Simulation summary

GaPt2Y (space group P63/mmc, hexagonal) by DFT (PBE) → calculated band gap 0.00 eV
HgZnSiTe4 (space group I-4) by r2SCAN+rVV10 → calculated band gap 1.20 eV
Rb2N3Cl (space group I4/mmm, tetragonal) by hybrid DFT (HSE06) → calculated band gap 5.73 eV
ZnPbTe2 (space group P3m1, trigonal) by hybrid DFT (HSE06) → calculated band gap 1.53 eV
ZrHf2S6 (space group C2/m, monoclinic) by RPBE → calculated band gap 0.81 eV
HfSrF6 (space group Cmme, orthorhombic) by DD-r2SCANH with spin-orbit coupling → calculated band gap 12.91 eV
indium mononitride by PBE0 → calculated band gap 1.42 eV; vs observed: band gap 0.7 eV (photoluminescence)
titanium(II) bromide (space group P-3m1, trigonal) by r2SCAN+rVV10 → calculated band gap 0.75 eV
SnPbCSe (space group R3m, rhombohedral) by DFT (LDA) → calculated band gap 0.15 eV
LiAlTe2O6 (space group P3m1, trigonal) by DFT (PBEsol) → calculated band gap 3.79 eV
NaMgBO3 (space group C2/m) by DFT (r2SCAN) → calculated band gap 4.58 eV
Sn2BaSeI4 (space group I4/mcm, tetragonal) by hybrid DFT (HSE06) → calculated band gap 2.18 eV
ordered In0.75Ga0.25P (space group P-43m, cubic) by GLLB-SC → calculated band gap 1.71 eV; vs observed: In0.75Ga0.25P (P63mc): band gap 1.6 eV (nanostructure, 10 K, photoluminescence assigned to band-to-band emission)
SnAs2Te3I2 (space group R-3m, rhombohedral) by hybrid DFT (HSE06) → calculated band gap 0.86 eV
CuAuGe2 (space group P-3m1, trigonal), keeping the AuCuSn2 lattice by RPBE → calculated band gap 0.00 eV
CoMnAg2O4 (space group P-3m1, trigonal), superlattice, 1/1 stacking by WC → calculated band gap 0.00 eV
Cr2Sr3O5 (space group Immm, orthorhombic) by DFT (r2SCAN) → calculated band gap 0.78 eV
rocksalt lithium chloride (space group Fm-3m, cubic) by GW (G0W0 from PBEsol) → calculated band gap 9.04 eV; vs observed: band gap 9.4 eV (rock salt, mostly low-temperature values)
Pa2CdAs4 (space group I-42d) by hybrid DFT (HSE06) → calculated band gap 0.68 eV
TiSrN2 (space group I-42d, tetragonal) by r2SCANh → calculated band gap 3.59 eV; vs observed: TiSrN2 (P4/nmm): band gap 1.63 eV (polycrystal, optical absorption edge)
zircon-type hafnium(IV) silicate, +3.6% [100] uniaxial strain by HSE06@PBE → calculated band gap 7.14 eV; vs observed: unstrained HfSiO4 (amorphous): band gap 6.0 eV
KAu2As (space group P4/nmm) by HSE06 with spin-orbit coupling → calculated band gap 0.67 eV
niccolite (nickel monoarsenide) by DFT (PBEsol) → calculated band gap 0.00 eV; vs observed: band gap 0 eV (niccolite, metallic, no gap)
Ruddlesden–Popper Ti3La2K2O10 by hybrid DFT (HSE06) → calculated band gap 3.58 eV; vs observed: band gap 3.5 eV
FeCoF6 (space group P21/c, monoclinic) by r2SCAN+U → calculated band gap 2.39 eV
Pr2LiS2F3 (space group Immm, orthorhombic) by hybrid DFT (HSE06) (remark: 4f levels left out) → calculated band gap 2.20 eV
Cu4MgSi (space group F-43m, cubic) by DFT (r2SCAN) → calculated band gap 0.00 eV
boron nitride (space group F-43m, cubic), [001] axis strained by +3.6%, remaining dimensions unchanged by DFT (r2SCAN) → calculated band gap 4.62 eV; vs observed: unstrained BN (zincblende, F-43m): band gap 6.4 eV (300 K)
PbSc3O (space group Pm-3m, cubic) by DFT (PBE) → calculated band gap 0.00 eV
wolframite-type scandium orthotantalate (space group P2/c, monoclinic) by hybrid DFT (HSE06) → calculated band gap 5.83 eV
molybdenum, under 10 GPa by DFT (PBEsol) → calculated band gap 0.00 eV; vs observed: Mo (Im-3m) at ambient pressure: band gap 0 eV (a metal, no gap)
ordered MgTe0.5Se0.5 (space group Cm, monoclinic) by DFT (PBEsol) → calculated band gap 1.99 eV